Calculated properties

Formula & Space group & System & Theory & Result & lab value \\
\hline
CaAgF$_6$ & P$\bar{1}$ & - & HSE & sizes of the largest moments within atomic spheres (Ag) 0.37 μB; sizes of the largest moments within atomic spheres (F) 0.22 μB & - \\
Ba$_4$SrAu & P2$_1$/m & - & r²SCAN & theoretical band gap with spin-orbit coupling 0.00 eV & - \\
C10H8N2 & P21/c & at 4.5 GPa & HSE06+D3 & theoretical band gap 3.8 eV & - \\
Fe$_2$RhIr$_6$ & P$\bar{1}$ & - & r²SCAN & mean Bader charge (Fe) 0.77 e; mean Bader charge (Rh) 0.00 e; mean Bader charge (Ir) -0.26 e & - \\
MnNiRuSn & F$\bar{4}$3m & - & r²SCAN & site moments (Mn) 3.81 μB; site moments (Ni) 0.71 μB; site moments (Ru) 0.52 μB & MnNiRuSn (alloy, L2_1-type with Ni/Ru disorder on 4c/4d, Fm-3m): ordered moment = 1.69 μB (for Mn, 1.5 K, powder neutron diffraction) \\
tetragonal Ta$_5$Si$_3$ & - & - & r²SCAN & shear modulus 125 GPa; Young's modulus 316 GPa; Poisson ratio 0.27; density 13 g/cm³; hydrostatic bulk modulus 224 GPa; universal anisotropy index 0.18 & density = 13.06 g/cm³ (given as specific gravity) \\
kesterite Cu$_2$BeSnSe$_4$ & - & copper-on-tin antisite, under the most favorable growth conditions for the defect & r²SCAN with HSE06 band edges & formation energy with Fermi level at valence band top (charge -3) 4.51 eV & - \\
Y$_2$FePt$_4$Ge$_3$ & P$\bar{4}$m2 & - & r²SCAN & states at the Fermi level per eV per atom of its element (Y 4d) 0.44; states at the Fermi level per eV per atom of its element (Fe 3d) 0.27; states at the Fermi level per eV per atom of its element (Pt 5d) 0.37; states at the Fermi level per eV per atom of its element (Ge 4s) 0.019; states at the Fermi level per eV per atom of its element (Ge 4p) 0.30 & - \\